DFT results

HISS predicts that hexagonal VMo3N4 (No. 187) has an average DOS within approximately ±0.2 eV of the Fermi level of 0.265 states/eV per atom.
r2SCAN+U predicts that monoclinic Li3Ni2PtO6 (No. 12) has a cell volume per atom of 9.1 Å^3/atom.
r²SCAN gives hexagonal lanthanum hydroxide a highest lattice vibrational frequency of 3799 cm-1, a highest LO phonon frequency at Γ of 3799 cm-1, an average phonon frequency of 837 cm-1, a Debye temperature θD from the average phonon frequency of 1605 K, a maximum phonon gap of 3052 cm-1 and a phonon zero-point energy EZP of 155.6 meV per atom.
r2SCAN shifted to the HSE06 gap + spin-orbit coupling gives rhombohedral K2PbSnCl6 (No. 146) an absorption threshold for vertical transitions at α = 1 μm⁻¹ of 3.02 eV, a calculated excess of the optical onset over the energy gap of 0.02 eV, an absorption threshold for vertical transitions at α = 10 μm⁻¹ of 3.49 eV, a direct optical absorption coefficient α at λ = 589 nm of 0.00 per μm and a theoretical maximum power conversion efficiency of a 0.5 μm thick solar cell from direct absorption of 4.0 %.
r²SCAN predicts that orthorhombic Sc3IrO (No. 63) has a real part of the relative permittivity at 633 nm of -0.74 and an optical dielectric constant (imaginary part, 633 nm) of 13.
r2SCAN+rVV10 with HSE06 band edges predicts that cubic MgAg(110) deposited on cubic CdF2(110), coincidence cell 2 (remark: this method failed a lab check: a barrier's change between two metals on one substrate) has a φBn of -0.114 eV and a φBp of 5.34 eV.
r2SCAN+rVV10 predicts that hexagonal CoAl6Ge2 (No. 189) has an ωp (E ∥ a) of 3.80 eV, an ωp,b of 3.80 eV, a plasma frequency ωp along c of 6.64 eV and a largest principal value of the plasma frequency tensor of 6.64 eV.
r2SCAN+rVV10 gives monoclinic Sn2SeS3 (No. 8) a F_vib(50 K) of 35 meV per atom, a F_vib(100 K) of 31 meV per atom, a F_vib(200 K) of 14 meV per atom, a F_vib(298 K) of -14 meV per atom, a F_vib(600 K) of -141 meV per atom and a F_vib(1000 K) of -369 meV per atom.
HSE gives monoclinic CuMg2InSe4 (No. 8) a calculated Eg (direct) of 1.03 eV.
r2SCAN+rVV10 predicts that CaLu2Te4 (P2/m) has a magnetization M of 0.00 Bohr magnetons per atom.
r²SCAN gives orthorhombic HfTi2Sb (No. 63) a magnitude of the Ti spin magnetic moment with spin-orbit coupling of 0.66 Bohr magnetons.
r²SCAN gives orthorhombic YBi2RuO8 (No. 65) an occupation n_4d per Y atom of 1.1, an occupied Y 4d band center relative to the Fermi level of -3.99 eV, an occupation n_6s per Bi atom of 1.4, an occupied Bi 6s band center relative to the Fermi level of -9.24 eV, an occupation n_6p per Bi atom of 1.1 and an occupied Bi 6p band center relative to the Fermi level of -5.23 eV.
r²SCAN predicts that orthorhombic Ru2ZrSi (No. 63) has an unscreened intraband plasma energy of 3.06 eV, a lowest bulk plasmon energy of 21.33 eV, an opaque-surface solar absorptance α_sol of 47 %, a visible light transmission (VLT) through a 10 nm film of 17 %, a spectral width of the indefinite-permittivity range of 0.00 eV and an interband ε2 averaged over 800–2500 nm of 24.
DFT-LDA predicts that α-silicon nitride (No. 159) (+5.4% shear, axes [0001] and [11-20]) has a calculated minimum direct band gap of 4.431 eV. Experimentally, unstrained Si3N4 (P31c) has an optical gap of 5.6 eV (powder, diffuse reflectance edge).
r²SCAN predicts that tetragonal MnAu4Bi (No. 123) has an occupation n_3d per Mn atom of 5.4, an occupied Mn 3d band center relative to the Fermi level of -3.49 eV, an occupation n_5d per Au atom of 9.7, an occupied Au 5d band center relative to the Fermi level of -4.62 eV, an occupation n_6s per Bi atom of 2.0 and an occupied Bi 6s band center relative to the Fermi level of -11.06 eV.
r²SCAN gives orthorhombic Mg3HgS3Te (No. 25) an E_f of -1.18 eV/atom.
HSE predicts that MgTe (Fm-3m) has a static dielectric constant κ of 24.2. Experimentally, MgTe (β, wurtzite, P63mc) has a static permittivity of 6.1.
r2SCAN+rVV10 predicts that monoclinic Tl2PaI4Br2 (No. 12) has an occupation n_5p per I atom of 5.2, a VBM-referenced center of mass of the occupied I 5p partial DOS of -2.81 eV, an occupation n_4p per Br atom of 5.3 and a VBM-referenced center of mass of the occupied Br 4p partial DOS of -3.39 eV.
r²SCAN gives hexagonal Sc3Ir2CuAl3 (No. 189) an Al quadrupolar coupling magnitude of 3.69 MHz and a highest NQR transition frequency for Al of 1.10 MHz.
r²SCAN gives monoclinic Na2SiN2 (No. 12) an E_f of -0.23 eV/atom.
r2SCAN+rVV10 with HSE06 band edges gives trigonal CaMg2Bi2(0001) on top of cubic Xe(111) a valence band lineup (CaMg2Bi2 measured from Xe) of 4.54 eV and a conduction band lineup (CaMg2Bi2 measured from Xe) of -1.86 eV.
HSE gives C5A3 (pentacalcium trialuminate) a magnetization M of 0.00 Bohr magnetons per atom.
r²SCAN predicts that monoclinic MgAl4O7 (No. 15) (remark: has imaginary modes) has a min. phonon freq. (imag. as negative) of -29 cm-1, a highest lattice vibrational frequency of 995 cm-1 and a highest LO phonon frequency at Γ of 995 cm-1.
optB86b-vdW gives trigonal SrAgZn2Si2 (No. 164) an E_f of -0.14 eV/atom.
r2SCAN+rVV10 predicts that tetragonal AgMg2InTe4 (No. 121) has a r2SCAN Boltzmann-transport lattice thermal conductivity κl along the best-conducting direction at 300 K of 2.53 W m-1 K-1 and an isotope effect P = κ_pure/κ_nat − 1 on the lattice thermal conductivity at 300 K in vdW-corrected r2SCAN of 1.16 %.
r²SCAN predicts that cubic lutetium gallium garnet (Lu3Ga5O12) (No. 230) has a heat capacity per unit mass at 300 K of 0.362 kJ/(kg K).
r²SCAN gives tetragonal Co2Si3 (No. 116) an E_f of -0.19 eV/atom.
r2SCAN+rVV10 gives rhombohedral BSeF (No. 160) (for T = 300 K) an ω at 50% κph accumulation (100 nm grains) of 90 cm-1 and an ω at 90% κph accumulation (100 nm grains) of 175 cm-1.
r2SCAN + spin-orbit coupling predicts that HgZnTe2 (I-42d) (remark: The undoped crystal's own electrons and holes change the coefficient by 10 μV/K or more up to 10¹⁸ per cm³ at 600 K and up to 10¹⁹ at 900 K, and the second set's often at heavier doping and lower temperature too. Those values, of which some even have their sign reversed, hang on the gap, and on giving electrons and holes the same relaxation time. r2SCAN usually makes a gap too narrow. HSE06 gives these bands a gap of 0.79 eV) has an intrinsic a-axis thermopower at 300 K of -496 uV/K, an intrinsic a-axis thermopower at 600 K of -242 uV/K, an intrinsic a-axis thermopower at 900 K of -161 uV/K, an undoped c-axis Seebeck coefficient at 300 K of -486 uV/K, an undoped c-axis Seebeck coefficient at 600 K of -234 uV/K and an undoped c-axis Seebeck coefficient at 900 K of -152 uV/K.
r²SCAN gives triclinic KTl3Zn2B4O10 (No. 2) a shear modulus G of 7 GPa and a Young modulus of 20 GPa.
r²SCAN gives anglesite (PbSO4) (Pnma) an occupation n_6s per Pb atom of 2.0, a VBM-referenced center of mass of the occupied Pb 6s partial DOS of -4.92 eV, an occupation n_6p per Pb atom of 0.8, a VBM-referenced center of mass of the occupied Pb 6p partial DOS of -4.29 eV, an occupation n_3p per S atom of 1.2 and a VBM-referenced center of mass of the occupied S 3p partial DOS of -6.15 eV.
r2SCAN+rVV10 gives orthorhombic CsSmCdTe3 (No. 63) (for T = 300 K) a κL ∥ a (within one 100 nm grain) of 1.2 W m-1 K-1, an intragrain lattice thermal conductivity along b for a grain size of 100 nm of 0.34 W m-1 K-1 and a lattice thermal conductivity κL of an individual 100 nm crystallite along the c axis of 0.82 W m-1 K-1.